Compound	Space group	Case	experimental value	Method	Remark	Result
orthorhombic Co2Ni2Cu3	Imm2, No. 44	-1% uniaxial strain along [001]	-	DFT-r2SCAN	-	unit-cell edge length a 2.468 angstrom; cell parameter along the b axis 3.669 angstrom; c 16.98 angstrom; volumetric mass density 9.197 g/cc; average nearest-neighbor distance 2.418 angstrom; shortest Cu–neighbor distance in the first coordination shell 2.402 angstrom
Ca2Si(100) on top of MgO(100)	-	-	-	r2SCAN+rVV10 with HSE06 band edges	-	valence band offset E_v(film) − E_v(substrate) 4.31 eV; conduction band offset E_c(film) − E_c(substrate) -1.71 eV
tetragonal TaAs	I41md, No. 109	+1.5% shear strain between [001] and [110]	-	vdW-DF2	-	softest optical mode frequency at q = 0 (negative if unstable) 107.0 cm⁻¹
cubic BaScO3	Pm-3m, No. 221	-	-	DFT-r2SCAN	-	magnetic moment per atom 0.20 μB per atom
tetragonal LaZn2Al2	I4/mmm, No. 139	-	-	DFT-r2SCAN	-	avg. Im ε_inter for λ from 800 to 2500 nm 30
orthorhombic PtAu (100) surface	Cmmm, No. 65	6.9 Å film	-	HSEsol	-	vacuum work function 4.88 eV
P4/mbm V3B2(110) on F-43m BN(110)	-	-	-	r2SCAN+rVV10	this method failed a lab check: work of separation	work of separation 3.52 J m-2
VFe2Zn	Fm-3m	-	-	DFT-r2SCAN	-	mean net atomic charge of V from Bader analysis 0.80 e; mean net atomic charge of Fe from Bader analysis -0.28 e; mean net atomic charge of Zn from Bader analysis -0.25 e
trigonal InAl5SbAs5	P3m1, No. 156	-	-	r2SCAN+D3(BJ)	-	calculated E_g 1.03 eV
NbB2(10-11)/YCo5(11-21)	-	-	-	r2SCAN+rVV10	-	work of separation 3.76 J m-2; smallest cross-interface atomic separation 1.98 angstrom; contact potential difference V_CPD 0.32 eV
orthorhombic NH4F·NH3	Pca21, No. 29	-	-	r2SCAN+rVV10	-	calculated E_g (direct) 5.30 eV
trigonal BaEuAl4O8	P-31m, No. 162	-	-	DFT-r2SCAN	-	E_hull 17 meV/atom; cohesive energy 6.25 eV/atom; volumetric mass density 4.59 g/cc
cubic Na3PSe4	-	-	-	r2SCAN+rVV10	-	volumetric mass density 3.63 g/cc; energy above the lowest-energy combination of other phases -24 meV/atom; cohesive energy 3.12 eV/atom
monoclinic Pb7S2Se2Te3	C2/m, No. 12	-	-	DFT-r2SCAN	-	calculated min. direct gap 0.732 eV
ScInSi2O7	Imma	-3% biaxial strain in the (001) plane	-	DFT-PBEsol	-	effective mass of electrons 0.49 m_e
tetragonal NaAlGe	P4/nmm, No. 129	-	-	HSE06 with spin–orbit coupling	-	intrinsic S at room temperature (DOS scattering model) -47 μV K⁻¹; intrinsic S at T = 600 K (DOS scattering model) -60 μV K⁻¹; intrinsic S at T = 900 K (DOS scattering model) -48 μV K⁻¹
rhombohedral CuNbN2	R-3m, No. 166	-	-	SCAN	-	volume per atom 12.3 Å³/atom
hexagonal Hf3FeAl3Si2	P-62m, No. 189	-	-	DFT-r2SCAN	-	mean net atomic charge of Hf from Bader analysis 1.39 e; mean net atomic charge of Fe from Bader analysis -3.47 e; mean net atomic charge of Al from Bader analysis 1.45 e; mean net atomic charge of Si from Bader analysis -2.52 e
orthorhombic Rh2B (001) surface	Pnnm, No. 58	9.4 Å film	-	rev-vdW-DF2	doubtful: it includes the strain energy of another functional's geometry	specific surface energy 2.85 J m-2
InBP2	R3m	Ge substituting for In (site 2 of 2), 1 in 8	-	r2SCAN+SOC	-	density of states N(E) averaged over approximately E_F ± 0.4 eV 0.135 states/eV per atom
rhombohedral TaMn3	R-3m, No. 166	-	-	DFT-r2SCAN	-	average Bader volume per Ta atom 16.6 Å³; average Bader volume per Mn atom 13.0 Å³
cubic MgNiPdAl	F-43m, No. 216	-	-	DFT-r2SCAN	-	L* 74; a* 3; b* (CIELAB color) 2; C* 4
LaB6(111)/PbSe(100)	-	-	-	r2SCAN+rVV10	-	smallest cross-interface atomic separation 2.72 angstrom
Y3Mg3Ag2Ga	P-62m	-	-	DFT-r2SCAN	-	unscreened free-electron (Drude) plasma energy 3.62 eV; smallest principal Drude plasma energy ħω_p 2.88 eV; lowest plasmon excitation energy 12.08 eV; plasmonic FOM (−Re ε/Im ε) at 633 nm 0.37; total solar absorptance of an opaque surface 36 %; daylight transmittance of a 10 nm film 27 %
amorphous Si22Se68S10	-	-	-	r2SCAN+rVV10	a learned potential made the glass	gravimetric density 3.407 g/cc; Young's modulus 11.490 GPa; average coordination number Z 2.440; mean bond length 2.284 angstrom; formation energy E_f -0.276 eV/atom
orthorhombic SrVO2(SeO3)F	Pbca, No. 61	N on the O site (N_O), site 8c at 0.23 0.04 0.06	-	r2SCAN with HSE06 band edges	further charges may be stable	unpaired electron count at charge +3 0.00; unpaired electron count at charge +1 0.00; unpaired electron count at charge 0 1; unpaired electron count at charge -1 0.00
Y2Al2GeSi	Amm2	-	-	DFT-r2SCAN	-	bulk elastic modulus 91 GPa
tetragonal Ga2GeTe	I-42d, No. 122	-	-	r2SCAN+rVV10	-	Ga root mean square displacement (1D RMSD) at 0 K 0.046 angstrom; Ge root mean square displacement (1D RMSD) at 0 K 0.043 angstrom; Te root mean square displacement (1D RMSD) at 0 K 0.038 angstrom
PdAgAl2	P4/mmm	-	-	DFT-r2SCAN	-	calculated E_g 0.00 eV
tetragonal TaNbIn (100) surface	I4mm, No. 107	5.2 Å film	-	r2SCAN+rVV10+SOC	-	density of states N(E) averaged over approximately E_F ± 0.2 eV 0.897 states/eV per atom
orthorhombic Cr3C2	-	no spin	Cr3C2 (Pnma): bulk modulus 319 GPa (polycrystal, ultrasonic interferometry)	DFT-r2SCAN	-	bulk elastic modulus 341 GPa
tetragonal TiZn2Sn	P4/mmm, No. 123	-	-	DFT-r2SCAN	-	Ti 3d partial density of states at the Fermi level per eV per Ti atom 0.86; Zn 3d partial density of states at the Fermi level per eV per Zn atom 0.008; Sn 5s partial density of states at the Fermi level per eV per Sn atom 0.003; Sn 5p partial density of states at the Fermi level per eV per Sn atom 0.13